Experimental results

According to lab measurements, ZrHg3 (Pm-3m, 4 atoms per cell, X-ray powder diffraction) has a volume of the conventional unit cell of 83.18 Å³. According to lab measurements, NaCrS2 (F5_1 type, R-3m, hexagonal axes, 12 atoms per cell) has a volume of the conventional unit cell of 211.2 Å³. According to lab measurements, BI3 (P63/m, 8 atoms per cell) has a volume of the conventional unit cell of 311.7 Å³. In the laboratory, C7H4N2O2Se (P21, Z = 2, 273 K, diffraction) shows a volume of the conventional unit cell of 400.2 Å³. According to lab measurements, LuH2 (Fm-3m, Z = 4, diffraction) has a volume of the conventional unit cell of 127.5 Å³. In the laboratory, MnO2 (spinel (λ), Fd-3m, 48 atoms per cell) shows a volume of the conventional unit cell of 517.6 Å³. According to lab measurements, Li2Te (CaF2 type, Fm-3m, 12 atoms per cell) has a volume of the conventional unit cell of 270.8 Å³. According to lab measurements, CeNi2Ge2 (ThCr2Si2 type, I4/mmm, 10 atoms per cell) has a volume of the conventional unit cell of 169.7 Å³. According to lab measurements, V3Ge (Pm-3n, Z = 2, diffraction) has a volume of the conventional unit cell of 109.2 Å³. In the laboratory, HoMnO3 (hexagonal, P63cm, 30 atoms per cell, 298 K, synchrotron powder XRD) shows a volume of the conventional unit cell of 372.1 Å³. According to lab measurements, BaSi2 (P-3m1, Z = 1, polycrystal, powder XRD) has a volume of the conventional unit cell of 75.6 Å³. In the laboratory, Cs3Ti2Cl9 (hexagonal, K3W2Cl9-related, P63/mmc, 28 atoms per cell) shows a volume of the conventional unit cell of 833.9 Å³. In the laboratory, Nd4GaSbS9 (Aea2, 120 atoms per cell, 293 K, diffraction) shows a volume of the conventional unit cell of 2777 Å³. According to lab measurements, La4Ni3O10 (Cmce, Z = 4, diffraction) has a volume of the conventional unit cell of 826.8 Å³. According to lab measurements, LiAg2P3H2O10 (P-1, 36 atoms per cell, diffraction) has a volume of the conventional unit cell of 430.8 Å³. According to lab measurements, P4O10 (R3c, hexagonal axes, Z = 6) has a volume of the conventional unit cell of 1224 Å³. According to lab measurements, Rh17Ge22 (tI156 chimney-ladder, I-42d, Z = 4) has a volume of the conventional unit cell of 2464 Å³. According to lab measurements, VO (Fm-3m, Z = 4) has a volume of the conventional unit cell of 67.31 Å³. According to lab measurements, KCl (Fm-3m, 8 atoms per cell, 298 K, diffraction) has a volume of the conventional unit cell of 248.6 Å³. According to lab measurements, C3H9PO3N (P21/c, 68 atoms per cell, 110 K, diffraction) has a volume of the conventional unit cell of 567.5 Å³. In the laboratory, HgSe (zinc blende, F-43m, Z = 4) shows a volume of the conventional unit cell of 223.4 Å³. In the laboratory, C16H22Fe3N2O20P4 (P-1, 67 atoms per cell, 295 K, diffraction) shows a volume of the conventional unit cell of 680.8 Å³. In the laboratory, BaZnSiO4 (P63, Z = 6, Guinier powder X-ray diffraction) shows a volume of the conventional unit cell of 625.1 Å³. In the laboratory, CoPt3 (L1_2, Pm-3m, 4 atoms per cell) shows a volume of the conventional unit cell of 56.62 Å³.